Calculated properties

MACE-MPA-0 (machine-learned potential) run on LiPd7 (Fm-3m, #225) finished: atomic volume = 15 Å^3/atom
r2SCAN run on SrCuScSe3 (Cmcm) finished: atomic volume = 23 Å^3/atom
WC run on cubic perovskite CsCaF3 (Pm-3m) finished: atomic volume = 18 Å^3/atom
GFN1-xTB (tight binding) run on cubic InP (F-43m, #216) finished: atomic volume = 27 Å^3/atom [lab value: volume 25.41 Å³/atom (diffraction)]
PBE run on CsSc(SeO3)2 (P63mc, #186) finished: atomic volume = 20 Å^3/atom [lab value: CsSc(SeO3)2 (Pnma): volume 17.12 Å³/atom (298 K, diffraction)]
r2SCAN+U run on MnPCl7 (P63, #173) finished: atomic volume = 28 Å^3/atom
PBE run on CsRhAgAs (P4/nmm) finished: atomic volume = 28 Å^3/atom
PET-OMAD-S (machine-learned potential) run on CaRu2As2 (I4/mmm, #139) finished: atomic volume = 18 Å^3/atom
PET-OMAD-S (machine-learned potential) run on bcc K, at 2 GPa finished: atomic volume = 51 Å^3/atom [lab value: K (Im-3m) at ambient pressure: volume 75.62 Å³/atom (diffraction)]
PBEsol+D3(BJ)+U run on Zn2STe (P-4m2, #115) finished: atomic volume = 22 Å^3/atom
PBE run on Ta2NbN3 (R32, #155) finished: atomic volume = 11 Å^3/atom
r2SCAN+rVV10 run on HfZrGeBr2 (P3m1, #156) finished: atomic volume = 24 Å^3/atom
r2SCAN+rVV10 run on CaCl2 (Fm-3m, #225) finished: atomic volume = 25 Å^3/atom [lab value: CaCl2 (Pnnm): volume 28.09 Å³/atom (diffraction)]
r2SCAN run on Li2AgCuF6 (R-3) finished: atomic volume = 12 Å^3/atom
HSEsol run on Cs2AgTaS4 (C2, #5) finished: atomic volume = 32 Å^3/atom [lab value: Cs2AgTaS4 (Fddd): volume 32.40 Å³/atom (diffraction)]
r2SCAN run on TaMo3 (P4/mmm, #123) finished: atomic volume = 16 Å^3/atom
r2SCAN run on Cs2GeF6 (Fm-3m, #225) finished: atomic volume = 20 Å^3/atom [lab value: volume 20.18 Å³/atom (diffraction)]
r2SCAN+rVV10 run on Ga(OH)F2 (Ima2) finished: atomic volume = 10 Å^3/atom
r2SCAN run on Na2MnO4 (Fd-3m) finished: atomic volume = 12 Å^3/atom
r2SCAN run on MnNi2Be2 (P4/mmm) finished: atomic volume = 10 Å^3/atom
PBEsol run on HgPb3F8 (Pm-3m) finished: atomic volume = 16 Å^3/atom
r2SCAN+U run on PbNi3O6 (R3, #146) finished: atomic volume = 10 Å^3/atom
r2SCAN+rVV10 run on SrScF5 (Cmcm, #63) finished: atomic volume = 16 Å^3/atom
optB88-vdW run on Pd2CuIn (P3m1, #156) finished: atomic volume = 16 Å^3/atom